Experimental results

formula, source, conventional cell volume [Å³]
"Ce3Pd20Si6 (cubic, Fm-3m, Z = 4, powder X-ray diffraction)", experimental, 1849
"ScTe (P63/mmc, 8 atoms per cell, 293 K, diffraction)", experimental, 197.7